compound & space group & method & remark & result & measured \\
\hline
KHgF$_3$ & Pm$\bar{3}$m, cubic & r2SCAN & - & compression modulus 60 GPa & - \\
Fe$_6$RhIr & P4/mmm, tetragonal & r2SCAN & - & magnitude of m$_s$(Rh) with SOC 1.04 μB; magnitude of m$_s$(Ir) with SOC 0.82 μB; net μ$_{spin}$ (SOC) 19.07 μB per formula unit & - \\
Sr$_2$Hf$_3$S$_8$ & C2/m, monoclinic & r2SCAN+rVV10 & - & r.m.s. amplitude of vibration of strontium parallel to the a axis at 298 K 0.100 angstrom; root mean square displacement (RMSD) of Sr along the crystallographic b axis at 298 K 0.113 angstrom; rms displacement of Sr along c at 298 K 0.112 angstrom; r.m.s. amplitude of vibration of hafnium parallel to the a axis at 298 K 0.102 angstrom; root mean square displacement (RMSD) of Hf along the crystallographic b axis at 298 K 0.096 angstrom; rms displacement of Hf along c at 298 K 0.095 angstrom & - \\
TlAg$_2$RhBr$_6$ & R$\bar{3}$, rhombohedral & r2SCAN+rVV10 & - & hole effective mass m$_h$* in the (001) plane 1.9 mₑ; effective mass of holes in the c direction 2.6 mₑ & - \\
SiO$_2$(110) [I$\bar{4}$2d] on rhombohedral Ge$_4$As$_2$Te$_7$(0001) & - & r2SCAN+rVV10 & - & minimum distance across the interface d$_{min}$ 2.36 angstrom & - \\
La$_4$Sb$_2$AsTe & P2/m, monoclinic & r2SCAN+rVV10 & - & C$_{46}$ 21.1 GPa & - \\
alpha-BeCl2 & Ibam & LDA & - & unit-cell parameter a 5.030 angstrom; lattice constant b 9.402 angstrom; cell length c 5.127 angstrom & a = 5.285, b = 9.807, c = 5.227 Å (diffraction, on the paper's own axes) \\
Ba2Rh2Si & R-3m & HSE06 & - & cell volume per atom 30.4 Å³/atom & - \\
AuGaS$_2$ & Cc, monoclinic & r2SCAN shifted to the HSE06 gap & - & static refractive index n(0) 2.60; electronic contribution to the dielectric constant 6.76; refractive index at a wavelength of 589 nm 2.79; long-wavelength refractive-index anisotropy 0.133; double refraction for 589 nm light 0.111; direct absorption onset at α = 1 μm⁻¹ 2.83 eV & - \\
ZnAlSbTe & Pmm2, orthorhombic & r2SCAN with independent particles and HSE06's gap, where absorption reaches 1 per μm & by direct transitions alone, 0.49 eV above the indirect gap & E(α = 1 μm⁻¹) 1.80 eV & - \\
rhombohedral GdCr$_3$(BO$_3$)$_4$ & - & r2SCAN+U & - & distance to the convex hull 9 meV/atom; density 4.66 g/cm3 & - \\
K2Cu2MgCl6 & C2/m & r2SCAN+rVV10 shifted to the HSE06 gap & - & refractive index (589 nm, 9° from c) 1.74; refractive index n$_b$ at 589 nm 1.76; refractive index n for 589 nm light polarised nearly normal to the b–c plane 1.78 & - \\